Simulation summary

Compound & Symmetry & Method & Remark & Result & experiment \\
\hline
AlPd$_3$Li & Cmcm & r2SCAN & - & energy above the ground-state hull 0.0 meV atom⁻¹; crystal binding energy relative to isolated atoms 4.20 eV atom⁻¹; density of states at the Fermi energy 0.25 per eV per atom; unenhanced Sommerfeld coefficient γ 2.95 mJ/(mol K²); volumetric mass density 8.59 g/cm³ & - \\
BiSc$_3$Sb$_2$ & Immm & r²SCAN, harmonic, at constant volume & - & constant-volume heat capacity at 298 K (r2SCAN, harmonic approximation) 142.8 J/(mol K) & - \\
TaLa$_2$LiO$_6$ & P2$_1$/c & r2SCAN & - & isochoric heat capacity C$_V$ at T = 50 K 39 J/(mol K); isochoric heat capacity C$_V$ at T = 100 K 93 J/(mol K); isochoric heat capacity C$_V$ at T = 200 K 166 J/(mol K); isochoric heat capacity C$_V$ at T = 298 K 201 J/(mol K); isochoric heat capacity C$_V$ at T = 600 K 235 J/(mol K); isochoric heat capacity C$_V$ at T = 1000 K 244 J/(mol K) & - \\
Al$_4$CuCoTi$_4$ & Amm2 & PBEsol+DMFT & - & linear specific heat coefficient γ 23.17 mJ/(mol K²) & - \\
Cu$_3$K$_2$P$_4$O$_{12}$F$_4$ & P2$_1$/c & r2SCAN & - & vibrational entropy S$_{vib}$ at T = 50 K 52 J/(mol K); vibrational entropy S$_{vib}$ at T = 100 K 160 J/(mol K); vibrational entropy S$_{vib}$ at T = 200 K 355 J/(mol K); vibrational entropy S$_{vib}$ at T = 298 K 512 J/(mol K); vibrational entropy S$_{vib}$ at T = 600 K 860 J/(mol K); vibrational entropy S$_{vib}$ at T = 1000 K 1152 J/(mol K) & - \\
alpha-Mg & - & r2SCAN & - & energy above the ground-state hull 0.0 meV atom⁻¹; crystal binding energy relative to isolated atoms 1.71 eV atom⁻¹; density of states at the Fermi energy 0.37 per eV per atom; unenhanced Sommerfeld coefficient γ 0.86 mJ/(mol K²); volumetric mass density 1.79 g/cm³ & cohesive energy 1.53 eV per atom (sublimation energy), Sommerfeld coefficient 1.3 mJ/(mol K²) (from the heat capacity), density 1.74 g/cm³ (cast) \\
MoWSn$_2$S$_8$ & P3m1 & PBEsol+DMFT & - & linear specific heat coefficient γ 1.49 mJ/(mol K²) & - \\
ZnAlON & Pmc21 & r²SCAN, harmonic, at constant volume & - & constant-volume heat capacity at 298 K (r2SCAN, harmonic approximation) 69.6 J/(mol K) & - \\
L12-ordered PtFe$_3$ & - & PBEsol+DMFT & - & linear specific heat coefficient γ 84.08 mJ/(mol K²) & - \\
CaAg7Al5 & Imm2 & r2SCAN & - & energy above the ground-state hull 1 meV atom⁻¹; crystal binding energy relative to isolated atoms 3.26 eV atom⁻¹; density of states at the Fermi energy 0.29 per eV per atom; unenhanced Sommerfeld coefficient γ 9.0 mJ/(mol K²); volumetric mass density 6.74 g/cm³ & - \\
glassy In$_{0.64}$Sn$_{0.29}$Ga$_{0.07}$O$_{1.645}$ & - & r²SCAN+rVV10 & a learned potential made the glass & S$_{vib}$ at T = 300 K 2.59 k_B per atom; E$_{ZPE}$ 63.3 meV atom⁻¹ & - \\
GaAlNb$_6$ & Pm$\bar{3}$ & PBEsol+DMFT & - & linear specific heat coefficient γ 34.568 mJ/(mol K²) & - \\